DFT results

monoclinic Ca2CrO6Sb [No. 12], parallel spins by r²SCAN -> net moment 0.30 μB/atom; vs expt.: Ca2CrO6Sb (P21/c): saturation moment per atom = 0.236 μB (powder, 5 K, magnetometry)
Co2AgNi [P4/mmm] by PBEsol+SOC -> net moment 0.99 μB/atom
Li25Zr12CN23 [P1] by r²SCAN -> net moment 0.00 μB/atom
trigonal NTa2Zn4 [No. 156] by r²SCAN -> net moment 0.00 μB/atom